First-principles data

formula  symmetry  case  functional  remark  work function φ [eV]  experimental value
ZrSb  Cmcm  (021) surface, ending in Zr over Sb and 2 Zr  r²SCAN  -  3.77  -
Sr2Pd  Pnma  (100) surface  r²SCAN  -  2.62  -
MnCo2  Cmcm  (010) surface, ending in Co over Mn  r²SCAN  -  4.45  -
Ca₂Rh(111)  Fm3̄m, No. 225  t_film = 3.9 Å  r2SCAN+D3(BJ)-ATM+SOC  -  2.67  -
WRh₈(110)  I4/mmm, No. 139  t_film = 11.4 Å  r2SCAN+D3(BJ)  -  4.80  -
Y₃GaS₂(131)  C2/m, No. 12  -  r²SCAN  -  3.33  -
UCoGa(0001)  P6̄2m, No. 189  outermost layer Co₂Ga₃, subsurface U₃Co  r²SCAN  -  4.74  -
SrPd₂GaSi(100)  P4/nmm, No. 129  t_film = 4.3 Å  HSE  -  3.35  -
PaZr₂(130)  Cmcm, No. 63  -  r2SCAN+rVV10  -  3.86  -
YZnGa(101̄0)  P6₃/mmc, No. 194  outermost layer ZnGa, subsurface 2 Y  r²SCAN  -  4.87  -
La3MgBi5  P63/mcm  (10-11) surface, ending in half a plane of LaBi over Bi  r2SCAN+rVV10  -  3.88  -
ScRu6P4  P-6m2  (0001) surface, ending in Ru3P3 over ScRu3P  r²SCAN  -  4.88  -
BaNi₂Ge₂(010)  Pnma, No. 62  outermost layer a half layer of Ba, subsurface Ge  r²SCAN  -  1.34  -
Sc₆SeS₅(131)  C2/m, No. 12  outermost layer Sc, subsurface Sc₄SeS₅  r²SCAN  -  2.73  -
Zr₆NiGa₂(101̄0)  P6̄2m, No. 189  outermost layer Zr, subsurface Ga  r²SCAN  -  3.74  -
La₃Au₃Bi₄(110)  I4̄3d, No. 220  outermost layer 2 Bi, subsurface LaAu  r2SCAN+rVV10  -  4.47  -
Pb₂HgUO₈(210)  Pmmm, No. 47  -  r²SCAN  -  6.73  -
Ta₂W₄Mo(010)  Cm, No. 8  t_film = 9.0 Å  HSE  -  4.76  -
Th₂Tc₃CoSi₄(123)  Ibam, No. 72  treated as non-magnetic  r²SCAN  -  4.03  -
bcc Fe(110)  Im3̄m, No. 229  -  r2SCAN+rVV10  -  5.00  work function = 5.12 eV ((110) face)
TiTa₂AlC₂(101̄1)  P6₃/mmc, No. 194  outermost layer Ta, subsurface C, Al (out of AlC), Ta, Ti, Ta, C (out of AlC) and C  r²SCAN  -  3.90  -
AgCuGeSe₃(001)  Cc, No. 9  outermost layer 2 Se, subsurface Se  r²SCAN  -  6.08  -
Sc5HfN5  C2/m  (101) surface  r²SCAN  -  2.33  -
YSi(0110)  P2₁/m, No. 11  outermost layer Si, subsurface Y  r²SCAN  -  3.64  -
NbWS₄(001)  Pm, No. 6  outermost layer 2 S, subsurface NbW  r2SCAN+rVV10  -  6.12  -
HfZrAuAg(110)  P4mm, No. 99  t_film = 9.8 Å  r2SCAN+SOC  -  4.28  -
Y₃Si₄(100)  Cmcm, No. 63  outermost layer Y₃Si₄, subsurface Y₃Si₄  r²SCAN  -  3.23  -
HfCu4Si2  P42/mnm  (210) surface  r²SCAN  -  4.39  -
Pd₈Cu  -  (110) thin film, t_film ≈ 12 Å, surface ∥ parent {100}_cubic, outermost Pd → Ni  r²SCAN  -  4.46  -
Ta3S5  P1  (001) surface, ending in Ta over S and S  r²SCAN  -  4.24  -
Ni₃Pt(110)  Pmmm, No. 47  outermost layer Ni₃Pt, subsurface Ni₃Pt  r²SCAN  -  4.97  -
Ti₂GaN  -  (112̄0) thin film, thickness ≈ 9 Å, indices referred to the ordered cell, Fe substituted for the outermost Ti  HSE  doubtful  4.23  -